Calculated properties

Compound & Space group & System & Method & Remark & Result & observed \\
\hline
NiHf2S4 & Cm & - & DFT-r2SCAN & - & elastic modulus c$_{46}$ -8.1 GPa & - \\
Ba5 S6 Sr1 & C2/m & - & r2SCAN+rVV10 & - & one-dimensional r.m.s. amplitude of vibration of barium atoms at 298 K 0.099 Å; one-dimensional r.m.s. amplitude of vibration of strontium atoms at 298 K 0.101 Å; one-dimensional r.m.s. amplitude of vibration of sulfur atoms at 298 K 0.104 Å & - \\
As4 Be1 Si2 Zn1 & C2 & - & PET-MAD-S 1.6 (machine-learned potential) & - & volume 20 Å³ per atom & - \\
Au1 Ca6 Ir2 & Immm & - & DFT-r2SCAN & - & total m$_{s}$ (with SOC) 0.19 μB per formula unit & - \\
rhombohedral CaPtF$_{6}$(01$\bar{1}$2)/anosovite-type Ta$_{3}$N$_{5}$(001) junction & - & - & r2SCAN+rVV10 with HSE06 band edges & - & ΔE$_{v}$ (CaPtF$_{6}$ relative to Ta$_{3}$N$_{5}$) -3.05 eV; ΔE$_{c}$ (CaPtF$_{6}$ relative to Ta$_{3}$N$_{5}$) -0.641 eV & - \\
Ag1 K3 O2 Rb2 Te1 & Pmm2 & - & DFT-PBEsol & - & lowest zone-center optical phonon frequency (negative if imaginary) 51.88 1/cm; mean electronic dielectric constant ε$_{∞}$ 3.483; isotropically averaged refractive index n(λ → ∞) 1.866 & - \\
ordered Sr$_{0.5}$Ca$_{1.5}$Ge & Pmc2$_{1}$ & - & r2SCAN with spin–orbit coupling & The undoped crystal's own electrons and holes change the coefficient by 10 μV/K or more up to 10¹⁸ per cm³ at 600 K and up to 10¹⁹ at 900 K, and the second set's often at heavier doping and lower temperature too. Those values, of which some even have their sign reversed, hang on the gap, and on giving electrons and holes the same relaxation time. r2SCAN usually makes a gap too narrow. HSE06 gives these bands a gap of 0.81 eV & Seebeck coefficient α at 600 K without doping -306 uV/K; Seebeck coefficient α at 900 K without doping -261 uV/K & - \\
C$_{11}$H$_{15}$ClN$_{4}$ & P2$_{1}$ & - & r2SCAN+rVV10 shifted to the HSE06 gap & - & direct absorption edge (α = 1 μm⁻¹) 5.42 eV; theoretical excess of the optical onset over the energy gap 0.00 eV; direct absorption edge (α = 10 μm⁻¹) 5.98 eV; α$_{direct}$ at λ = 589 nm 0.00 per μm; ideal PCE at 0.5 μm absorber thickness (direct transitions only) 0.0 % & - \\
film of Au$_{3}$In on 6H-SiC(0001) & - & - & DFT-r2SCAN & - & interfacial energy per unit area (γ$_{int}$) 1.47 J m-2 & - \\
As1 Bi1 Mo1 & Cmc2$_{1}$ & - & vdW-DF3-opt2 & - & N(E) within ~0.2 eV of E$_{F}$ 0.630 states/eV per atom & - \\
Ni4 O9 P2 & P2$_{1}$/c & - & r2SCAN+U & - & shear modulus 63 GPa; Young's modulus 165 GPa & - \\
KAlAs2O7 & P-1 & - & DFT-r2SCAN & - & effective mass of electrons 0.52 m₀ & - \\
Ag1 Ba2 & I4/mmm & - & DFT-r2SCAN & - & in-plane ρ$_{0}$ × λ (⊥ c) 19.18 10⁻¹⁶ Ω m²; ρ$_{0}$ × λ (∥ c) 25.94 10⁻¹⁶ Ω m² & - \\
Ge1 Ni2 O4 & Fd$\bar{3}$m & (001) biaxial strain, ε = +1% & DFT-r2SCAN & - & lowest zone-center optical phonon frequency (negative if imaginary) 160.0 1/cm & - \\
C$_{16}$H$_{10}$BrNO$_{4}$ & P$\bar{1}$ & - & r2SCAN+rVV10 & - & energy above hull (E$_{hull}$) 417 meV per atom; cohesive energy (E$_{coh}$) 5.20 eV per atom; density ρ 1.80 g cm⁻³ & - \\
CrIr7 & Fm-3m & +3% biaxial strain in the (111) plane & DFT-PBEsol & - & average in-plane stress (σ$_{xx}$ + σ$_{yy}$)/2 (tensile > 0) 20.14 GPa & - \\
alpha-TiCr$_{2}$ & - & - & DFT-r2SCAN & - & color coordinate L* 85; CIELAB a* 1; CIELAB b* 4; C* 4 & - \\
Ba1 Pd5 Si2 & Immm & - & DFT-r2SCAN & - & spectral width of the indefinite-permittivity range 0.00 eV; absorptive part ε$_{2}$ of the interband dielectric function averaged from 800 to 2500 nm 29 & - \\
Bi3 In12 Mg1 & P4/mmm & - & DFT-r2SCAN & - & color coordinate L* 92; CIELAB a* 0.00; CIELAB b* 0.00; C* 0.00 & - \\
Rh4 Sn1 Y5 & P4/mmm & - & DFT-r2SCAN & - & resistivity–mean free path product along the worst axis 28.1 ×10⁻¹⁶ Ω m² & - \\
Ti3Co2Al & P4/mmm & - & DFT-r2SCAN & - & avg. Bader charge (Ti) 1.14 e; avg. Bader charge (Co) -1.30 e; avg. Bader charge (Al) -0.83 e & - \\
Cu1 Sc5 Te8 & F$\bar{4}$3m & - & r2SCAN+rVV10 and r2SCAN & signs depend on the cell's orientation & piezoelectric tensor component e$_{14}$ 0.01 C/m² & - \\
A-type La$_{2}$O$_{3}$ & - & uniaxial strain ∥ [1$\bar{1}$00]: +1.5% & DFT-HSE06 & - & volume 16 Å³ per atom & unstrained La2O3 (Ia-3): volume 18.62 Å³/atom (diffraction) \\
Fe1 Hg1 & P4/mmm & using the PtFe cell parameters & DFT-PBEsol & - & N(E) within ~0.4 eV of E$_{F}$ 1.635 states/eV per atom; highest spin moment of any atom 2.059 μB; magnetocrystalline anisotropy K per atom (K > 0 for an easy axis) 0.412 meV per atom; MAE density (easy axis if positive) 4.963 MJ/m³ & - \\
Ni1 Re1 S4 & Cmmm & - & DFT-PBEsol & - & volume 17 Å³ per atom & - \\
Sc2Ir5GeB2 & P4/mbm & - & DFT-r2SCAN & - & E$_{form}$ -0.8 eV per atom & - \\
Zr$_{3}$Co in contact with SiO$_{2}$ & - & - & r2SCAN with HSE06 band edges & a learned potential made the glass; doubtful & p-type Schottky barrier 5.647 eV & - \\
ordered SrSe$_{0.2}$S$_{0.8}$ & C2/m & H$_\text{i}$ center, at the chemical potential limit most favorable to the defect & r2SCAN+rVV10 with HSE06 band edges & - & E$_{f}$(q = +1, E$_{F}$ = E$_{VBM}$) 0.07 eV; E$_{f}$(q = -1, E$_{F}$ = E$_{VBM}$) 4.04 eV & - \\
HfTiMoRh & P4mm & - & DFT-r2SCAN & - & reflection dip wavelength λ$_{dip}$ 390 nm; dip reflectivity R$_{dip}$ 48 % & - \\
Pt2 Sc2 Zn15 & R$\bar{3}$m & - & DFT-r2SCAN & - & volume 15 Å³ per atom & - \\
AlN/AlGaN (Al content 6.25%) interface, strained to AlN (0001) & - & - & HSE06 with spin–orbit coupling & this method failed a lab check: barrier for holes & ΔE$_{v}$ (AlN relative to Al$_{0.0625}$Ga$_{0.9375}$N) -0.837 eV & - \\
Al2 La2 Mg1 & P4/mbm & - & DFT-r2SCAN & - & ω$_{p}$ 2.64 eV; RMS Fermi velocity 2.80 ×10⁵ m/s; resistivity–mean free path product (ρλ) 21.6 ×10⁻¹⁶ Ω m²; lowest plasma frequency ω$_{p}$ 2.15 eV; largest principal value of ω$_{p}$ 2.85 eV; resistivity–mean free path product along the best axis 18.5 ×10⁻¹⁶ Ω m² & - \\